Formula & Space group & Functional & Remark & Largest atomic magnetic moment [Bohr magnetons] & Magnetic polarization J [T] & abs((N_↑ − N_↓)/(N_↑ + N_↓)) at E_F [%] & Energy advantage of parallel spin alignment over the best alternative arrangement [meV per magnetic atom] & expt. \\
\hline
MoTaHfSe6 & P3 & r2SCAN+rVV10 & the magnetic order is undecided & 0.13 & 0.01 & 25 & 0.0 & - \\
Al5Be20Ni2Mn3 & I-4m2 & DFT (r2SCAN) & - & 2.61 & 0.00 & 0.00 & -68 & - \\
Al2OsFe5 & P42/mcm & DFT (r2SCAN) & - & 2.77 & 1.52 & 48 & 68.1 & - \\
PtNi & P63/mmc & DFT (r2SCAN) & - & 0.95 & 0.50 & 78 & 23 & Ni0.5Pt0.5 (alloy, Fm-3m): ordered moment 0.28 μB (for Ni, magnetic diffuse neutron scattering); PtNi (disordered, Fm-3m): saturation moment per atom 0.25 μB (disordered, vibrating sample magnetometer) \\